orthorhombic PrScO3(001) on cubic CdS(110); r2SCAN+rVV10; W_sep: 1.28 J/m2; shortest nearest-neighbor distance across the interface: 2.26 Å; interface dipole potential: -1.00 eV
C7H3F2N (space group No. 11), at a pressure of 4 GPa; DFT-LDA; calculated band gap Eg: 2.95 eV
YH2Br (space group No. 164); r2SCAN+rVV10; me*: 0.95 m_0
TaVO4 (space group P2/c); r2SCAN+U; average Ta vibrational frequency ωav: 175 1/cm; average V vibrational frequency ωav: 287 1/cm; average O vibrational frequency ωav: 463 1/cm
double perovskite LiBa2ReO6; r2SCAN meta-GGA; cell volume per atom: 13.4 A^3/atom
CdGa2S2Se2 (space group No. 1); DFT (PBEsol); me*: 0.17 m_0
SnGeO4 (space group No. 109), Al replacing Ge, under the most favorable growth conditions for the defect; r2SCAN with HSE06 band edges (remark: further charges may be stable); formation energy in the 0 charge state with the Fermi level at the valence band maximum: 1.58 eV; formation energy in the -1 charge state with the Fermi level at the valence band maximum: 2.39 eV
Am3CmV4O16 (space group No. 21); r2SCAN shifted to the HSE06 gap; refractive index along the a axis at 589 nm: 2.20; RI at 589 nm (along b): 2.05; nc(589 nm): 2.05
La6Mg23C (space group No. 225); r2SCAN meta-GGA; plasma frequency: 1.8 eV; vF,rms: 0.18 ×10⁶ m/s; spin-summed density of states at the Fermi energy: 0.91 per eV per atom; electron–phonon coupling constant λ: 0.56; transport electron-phonon coupling constant: 0.55; λtr-weighted median phonon energy: 13 meV
K2NaIrH6 (space group No. 225); r2SCAN meta-GGA; lowest zone-center optical phonon frequency (negative if imaginary): 128.3 1/cm; average ε∞: 3.220; isotropically averaged refractive index n(λ → ∞): 1.794; refractive index difference ne − no: 0.000
CdGa4Sb4Se (space group No. 160), temp. 600 K; r2SCAN+rVV10; lattice thermal conductivity κL in the a direction: 5.3 W/m·K; lattice thermal conductivity κl in the b direction: 5.3 W/m·K; c-axis lattice thermal conductivity: 3.3 W/m·K
cubic NdSb(100) on tetragonal SnO2(100); r2SCAN+rVV10 (remark: this method failed a lab check: work of separation); W_sep: 0.967 J/m2
K2EuIO6 (space group Fm-3m); r2SCAN meta-GGA; I quadrupolar coupling constant CQ (absolute value): 2.75 MHz; maximum iodine nuclear quadrupole resonance (NQR) frequency: 0.826 MHz; principal EFG component Vzz at the O site: 14.3 ×10²¹ V/m²; EFG asymmetry (O): 0.04; O quadrupolar coupling constant CQ (absolute value): 8.88 MHz; maximum oxygen nuclear quadrupole resonance (NQR) frequency: 2.66 MHz
Ti2Zn5Sn (space group No. 55); r2SCAN meta-GGA; λ_dip (reflectance): 400 nm; dip reflectivity R_dip: 36 %
LiAc4AgO8 (space group No. 65); r2SCAN meta-GGA; cell volume per atom: 16.2 A^3/atom
Th4GeAsS2 (space group No. 10); r2SCAN+rVV10; principal EFG component Vzz at the Ge site: 0.43 ×10²¹ V/m²; EFG asymmetry (Ge): 0.50; Ge quadrupolar coupling constant CQ (absolute value): 2.05 MHz; maximum germanium nuclear quadrupole resonance (NQR) frequency: 0.334 MHz; principal EFG component Vzz at the As site: -0.84 ×10²¹ V/m²; EFG asymmetry (As): 0.75
ZrF4 (space group No. 14); r2SCAN meta-GGA; shear elastic modulus: 42.4 GPa; tensile modulus: 112 GPa; Poisson's ratio ν: 0.32; density: 4.62 g cm⁻³; K: 96.6 GPa; universal anisotropy index A^U: 2.4; vs measured: ZrF4 (C2/c): density 4.5 g/cm³
Cu2ZnSi0.5Sn0.5S4 (space group Pmn21), random alloy; HSE06 hybrid DFT; calculated Eg^SOC: 1.76 eV; calculated Eg bowing factor: 0.74 eV; vs measured: undoped Cu2ZnSi0.5Sn0.5S4 (alloy, I-4): band gap 1.7 eV (optical gap)
K2AgInP2 (space group No. 72); r2SCAN meta-GGA; high-frequency dielectric constant ε∞ (r2SCAN): 7.61
Mg2Pt5Sb (space group No. 55); r2SCAN meta-GGA; Sb quadrupolar coupling constant CQ (absolute value): 102 MHz; maximum antimony nuclear quadrupole resonance (NQR) frequency: 30.3 MHz
Mn3Co3Ga2 (space group Pmmm); r2SCAN+DMFT at 600 K with a fixed double counting; magnetic-ion PDOS normalized to the total DOS at the poorer DMFT gap edge (0 when the gap is absent or determined by a wide band): 0.00 %; average long-lived magnetic moment of the Mn atoms from DMFT: 3.11 μ_B
Sr3LaAu4 (space group Im-3m); r2SCAN meta-GGA; interband imaginary permittivity ε″ at 0.5 eV: 30; interband imaginary permittivity ε″ at 0.75 eV: 11; interband imaginary permittivity ε″ at 1 eV: 6.9; interband imaginary permittivity ε″ at 1.25 eV: 6.6; interband imaginary permittivity ε″ at 1.5 eV: 9.2; interband imaginary permittivity ε″ at 2 eV: 3.7
Sr2BiV3O11 (space group No. 2), missing Bi atom, under the most favorable growth conditions for the defect; r2SCAN with HSE06 band edges; formation energy (EF = Eg/2): 2.55 eV
Ga5As4Sb (space group I-4m2); PET-OMat-S (machine-learned potential); elastic constant C44: 44.83 GPa; Poisson's ratio νH in the Hill approximation: 0.239; empirically estimated Vickers hardness: 5.319 GPa; longitudinal sound velocity vl (polycrystalline): 4.483 km s⁻¹; isotropic aggregate VS: 2.626 km s⁻¹; Debye characteristic temperature from elastic data: 296.3 K
CaSbO(AsO4) (space group P212121); r2SCAN meta-GGA; ΔHf: -1.92 eV atom⁻¹
ZrTi4Zn (space group No. 123); r2SCAN meta-GGA; interband imaginary permittivity ε″ at 0.5 eV: 85; interband imaginary permittivity ε″ at 0.75 eV: 41; interband imaginary permittivity ε″ at 1 eV: 35; interband imaginary permittivity ε″ at 1.25 eV: 36; interband imaginary permittivity ε″ at 1.5 eV: 34; interband imaginary permittivity ε″ at 2 eV: 21
Cu3Au-type Ni3Pt; r2SCAN+DMFT at 600 K with a fixed double counting; magnetic-ion PDOS normalized to the total DOS at the poorer DMFT gap edge (0 when the gap is absent or determined by a wide band): 0.00 %
AgInTeSe (space group No. 9); r2SCAN + SOC (remark: The undoped crystal's own electrons and holes change the coefficient by 10 μV/K or more up to 10¹⁸ per cm³ at 600 K and up to 10¹⁹ at 900 K, and the second set's often at heavier doping and lower temperature too. Those values, of which some even have their sign reversed, hang on the gap, and on giving electrons and holes the same relaxation time. r2SCAN usually makes a gap too narrow. HSE06 gives these bands a gap of 0.81 eV); Seebeck coefficient S of the undoped material at room temperature along the principal axis of lowest conductivity: -553 μV K⁻¹; Seebeck coefficient S of the undoped material at 600 K along the principal axis of lowest conductivity: -282 μV K⁻¹; Seebeck coefficient S of the undoped material at 900 K along the principal axis of lowest conductivity: -194 μV K⁻¹
Mg2CdZnS4 (space group R3m); evGW0@r2SCAN; calculated min. direct gap: 2.656 eV
orthorhombic LaGaO3(110) on hexagonal WSe2(0001); r2SCAN+rVV10; W_sep: 0.361 J/m2; shortest nearest-neighbor distance across the interface: 3.09 Å; interface dipole potential: -0.0534 eV
Na2HgZnF8 (space group No. 2); r2SCAN meta-GGA; highest spin moment in any atom-centred sphere: 0.33 μ_B
ZrPtAl (space group No. 189); r2SCAN meta-GGA; a-axis plasma energy: 2.5 eV; Drude plasma energy ħω_p in the c direction: 4.5 eV